Calculated properties

Task: estimate the DFT-r2SCAN result for monoclinic bismuth niobate (BiNbO$_{4}$) in P2$_{1}$, no. 4.
Answer: average volume per atom 17.5 Å³/atom
As measured, BiNbO4 (P-1) has a volume of 13.55 Å³/atom (diffraction).

Q: What does DFT-r2SCAN give for orthorhombic Ta$_{5}$C$_{6}$ in Cmmm, no. 65 (remark: doubtful: the cells may differ in a second way, such as a distortion that only some of them made, so their differences needn't come from the stated change)?
A: The average volume per atom is 12.1 Å³/atom.

Q: What does DFT-r2SCAN give for orthorhombic AuSe$_{2}$ in Pma2, no. 28?
A: The average volume per atom is 23.8 Å³/atom.

Q: What does DFT-r2SCAN give for monoclinic Al$_{2}$AgCa$_{2}$ in C2/m, no. 12?
A: The average volume per atom is 24.8 Å³/atom.

Task: estimate the DFT-r2SCAN result for tetragonal AlNiSc$_{2}$ in P4/mmm, no. 123.
Answer: average volume per atom 17.5 Å³/atom

Task: estimate the DFT-r2SCAN result for hexagonal ZrMg$_{3}$S$_{4}$ in P6$_{3}$/mmc, no. 194.
Answer: average volume per atom 17.6 Å³/atom

Task: estimate the r²SCANh result for triclinic Zn$_{16}$TiGe$_{15}$As$_{8}$P$_{24}$ in P1, no. 1.
Answer: average volume per atom 20.5 Å³/atom

Q: What does r²SCAN+rVV10 give for triclinic C$_{15}$H$_{10}$N$_{2}$OS in P$\bar{1}$, no. 2?
A: The average volume per atom is 10.2 Å³/atom.

Task: estimate the r²SCAN+rVV10 result for trigonal BiPoCl in P3m1, no. 156.
Answer: average volume per atom 33.6 Å³/atom

Task: estimate the DFT-r2SCAN result for Ba2CaSnTe4 in R-3m.
Answer: average volume per atom 38.2 Å³/atom

Task: estimate the DFT-r2SCAN result for AgHfGe2O7 in C2.
Answer: average volume per atom 13.2 Å³/atom

Task: estimate the rev-vdW-DF2 result for trigonal SnSi$_{4}$C in P3m1, no. 156.
Answer: average volume per atom 18.3 Å³/atom

Q: What does DFT-r2SCAN give for orthorhombic AgCu$_{3}$RbFr$_{3}$ in Fmmm, no. 69?
A: The average volume per atom is 41.1 Å³/atom.

Task: estimate the MACE-MPA-0 (machine-learned potential) result for monoclinic CaP$_{2}$ in P2$_{1}$/m, no. 11.
Answer: average volume per atom 20.6 Å³/atom

Task: estimate the DFT-r2SCAN result for orthorhombic AlInSr$_{2}$S$_{5}$ in Cmc2$_{1}$, no. 36.
Answer: average volume per atom 23.3 Å³/atom

Task: estimate the DFT-r2SCAN result for orthorhombic SnScAgS$_{3}$ in Pnma, no. 62.
Answer: average volume per atom 22.3 Å³/atom